| compound | space group | system | method | remark | result | experiment |
|---|---|---|---|---|---|---|
| VBiSr$_{2}$O$_{6}$ | Cmc2$_{1}$, no. 36 | evaluated at temperature T = 300 K | r2SCAN | - | frequency below which phonons contribute 50% of κ$_{L}$ in 100 nm grains 49 cm-1; frequency below which phonons contribute 90% of κ$_{L}$ in 100 nm grains 338 cm-1 | - |
| ZrTiMoPd | F-43m | on the lattice of ZrTiMoCu | r2SCAN | - | room-temperature resistivity 11.4 uOhm cm | - |
| Zn$_{2}$V$_{3}$N | P4$_{1}$32, no. 213 | - | r2SCAN | - | elastic stiffness C11 376 GPa; elastic stiffness C12 126 GPa; elastic stiffness C44 144 GPa | - |
| CaS | F$\bar{4}$3m, no. 216 | - | r2SCAN | - | formation enthalpy -2.14 eV per atom | CaS (Fm-3m): formation enthalpy = -480 kJ/mol (298 K) |
| CdCuNaF$_{6}$ | P$\bar{3}$1c, no. 163 | - | r2SCAN | - | magnetic moment 0.22 μB per atom | - |
| C17H16N2 | P-1 | N vacancy, site 2i at 0.17 0.87 0.19 | r2SCAN+rVV10 with HSE06 band edges | - | transition level ε(+/0) measured from the VBM 0.36 eV; transition level ε(+/0) measured down from the CBM 3.22 eV; transition level ε(0/−) measured from the VBM 3.06 eV; transition level ε(0/−) measured down from the CBM 0.52 eV | - |
| HoNaP$_{4}$O$_{12}$ | P2$_{1}$/c, no. 14 | - | r2SCAN | - | conduction-band effective mass 0.54 m_0 | - |
| Co$_{20}$V$_{3}$B$_{6}$ | Fm$\bar{3}$m, no. 225 | - | r2SCAN | - | d$_{NN}$(Co–B) 2.06 Å; d$_{NN}$(V–Co) 2.34 Å | - |
| Ni$_{2}$AuCuCo | Pmn2$_{1}$, no. 31 | (2,2) superlattice | HSE06 | - | mean density of states in a window of roughly ±0.4 eV centred on E$_{F}$ 0.301 states/eV per atom; spin polarization ratio near the Fermi energy -22.52 %; largest local spin magnetic moment μ$_{spin}$ 2.115 μB | - |
| La$_{0.47}$Ga$_{0.29}$W$_{0.14}$Si$_{0.1}$O$_{1.76}$ glass | - | - | r2SCAN | a learned potential made the glass | ε(0) 17.589 | - |
| Ca$_{5}$Si$_{3}$(112) surface | I4/mcm, no. 140 | terminated by a half-occupied layer of Ca, with Ca beneath | r2SCAN | - | mean in-plane tensile surface stress 0.7 N/m | - |
| Ti$_{2}$Mn$_{3}$LiO$_{10}$ | P1, no. 1 | - | r2SCAN+U shifted to the HSE06 gap | - | 589 nm refractive index along an indicatrix axis inclined at 16° to b 2.27; refractive index (589 nm, 4° from c) 2.32; n (λ = 589 nm, E nearly ⊥ bc) 2.51 | - |
| Ca2AuO2Br | R-3m | - | PBEsol | - | G$_{VRH}$ 22.67 GPa; aggregate Young's modulus Y (VRH) 60.67 GPa; stiffness matrix element C11 99.14 GPa; stiffness matrix element C12 51.03 GPa; stiffness matrix element C13 37.60 GPa | - |
| FeZrSb | F$\bar{4}$3m, no. 216 | j: 0.41, double counting: fixed, bands: r2scan, kelvin: 600 | r2SCAN+DMFT at 600 K with J = 0.41 eV and a fixed double counting | - | magnetic-ion contribution to the states at the poorer edge of the DMFT gap (0 if there is no gap or a wide band sets it) 0.00 % | - |
| Si$_{3}$PH$_{9}$ | P2$_{1}$/c, no. 14 | - | r2SCAN+rVV10 | - | mean Si Bader volume 7.1 Å3; mean P Bader volume 33.6 Å3; mean H Bader volume 13.4 Å3 | - |
| BaAsSe2 | C2 | holes | r2SCAN+SOC | - | maximum power factor divided by relaxation time at 300 K 26 ×10¹⁰ W/(m K² s); maximum power factor divided by relaxation time at 600 K 39 ×10¹⁰ W/(m K² s); maximum power factor divided by relaxation time at 900 K 42 ×10¹⁰ W/(m K² s) | - |
| Cd (0001) (P6$_{3}$/mmc) deposited on ScAl$_{3}$ (111) (Pm$\bar{3}$m) | - | - | r2SCAN+rVV10 | - | interface separation energy 1.51 J m⁻²; shortest interatomic distance across the interface 3.00 Å; contact potential -0.39 eV | - |
| TbRbSe$_{2}$ | R$\bar{3}$m, no. 166 | - | B3LYP | - | unit-cell parameter a 4.307 Å; lattice parameter c 24.125 Å | a = 4.22, c = 23.631 Å (153 K, diffraction) |
| RhBiSe | P2$_{1}$3, no. 198 | - | HSE06 | - | calculated direct gap E$_{g}$^dir 1.02 eV | - |
| ScBa$_{2}$O$_{3}$F | I4mm, no. 107 | missing Sc atom, optimal growth conditions for forming the defect | r2SCAN with HSE06 band edges | - | ΔE$_{f}$(q = +3) with the Fermi energy at the VBM 1.90 eV; ΔE$_{f}$(q = +2) with the Fermi energy at the VBM 2.42 eV; ΔE$_{f}$(q = +1) with the Fermi energy at the VBM 3.16 eV; ΔE$_{f}$(q = 0) with the Fermi energy at the VBM 4.56 eV; ΔE$_{f}$(q = -1) with the Fermi energy at the VBM 6.09 eV; ΔE$_{f}$(q = -2) with the Fermi energy at the VBM 6.80 eV | - |
| Ta$_{2}$Eu$_{2}$O$_{7}$ | Cmcm, no. 63 | - | r2SCAN | - | C$_{abs}$/V of a small sphere in water (400–700 nm) 4.7 μm²/μm³; C$_{abs}$/V of a small sphere in water (700–1350 nm) 7.2 μm²/μm³ | - |
| HfZr2Ni4Sb4 | I-42m | - | r2SCAN | signs depend on the cell's orientation | piezo coefficient d14 0.0 pC/N; piezo coefficient d36 0.4 pC/N | - |
| C17H11ClO2 | P21 | - | r2SCAN+rVV10 | - | per-atom electron population of the occupied C(2p) states 2.7; DOS-weighted average of E − E$_{VBM}$ over occupied C 2p states -4.97 eV; per-atom electron population of the occupied H(1s) states 0.7; DOS-weighted average of E − E$_{VBM}$ over occupied H 1s states -6.02 eV; per-atom electron population of the occupied O(2p) states 4.4; DOS-weighted average of E − E$_{VBM}$ over occupied O 2p states -4.77 eV | - |
| Ga$_{2}$MnBr$_{4}$Cl$_{4}$ | C2/m, no. 12 | - | r2SCAN+U+rVV10 | - | magnetic moment 0.00 μB per atom | - |